Calculated properties

Task: estimate the DFT-r2SCAN result for NiNbO4 (space group I41md).
Answer: mean local plus induced spin moment per Ni atom 1 μB

Q: What does DFT-HSE06 give for In₂Ga₄PAs₅ (space group Pmm2) (uniaxial [001] strain of -2.4%)?
A: The computed direct gap E_g,dir is 1.053 eV, the total energy per atom referenced to zero strain is 3.319 meV per atom and the uniaxial stress (tension positive) is -1.777 GPa.

Q: What does r²SCAN+U give for NiAl₂TeO₆ (space group C2/c)?
A: The maximum sphere-projected spin moment is 1.70 μB.

In the lab, CeB2C (R-3m) shows a volume of 11.85 Å³/atom (diffraction).
Task: estimate the DFT-r2SCAN result for CeB2C (space group R-3m).
Answer: volume 11.9 Å^3/atom

Q: What does r²SCAN+rVV10 give for a Pd(001) coating on baddeleyite-type HfO₂(111) (remark: this method failed a lab check: a work of adhesion's change between two substrates)?
A: The work of separation (WoS) is 1.33 J m⁻², the work of adhesion (capped at twice the metal surface energy) is 1.33 J m⁻² and the contact angle is 112 °.

Q: What does DFT-r2SCAN give for Zr₆AlGe (space group Fm3̄m)?
A: The formation energy from the elements is -0.35 eV per atom.

Q: What does DFT-r2SCAN give for W₇Ge (space group Im3̄m) (remark: the magnetic order is undecided)?
A: The magnetic moment per atom is 0.08 μB/atom.

Task: estimate the DFT-HSE06 result for NaPtAsS₂ (space group Pca2₁).
Answer: computed E_g (direct) 2.51 eV